| Element | Atomic electron affinity (eV) |
|---|---|
| bromine | 3.36 |
| krypton | unbound |
| rubidium | 0.49 |
| strontium | 0.052 |
| yttrium | 0.31 |
| zirconium | 0.43 |
| niobium | 0.92 |
| molybdenum | 0.75 |
| ruthenium | 1.05 |
| rhodium | 1.14 |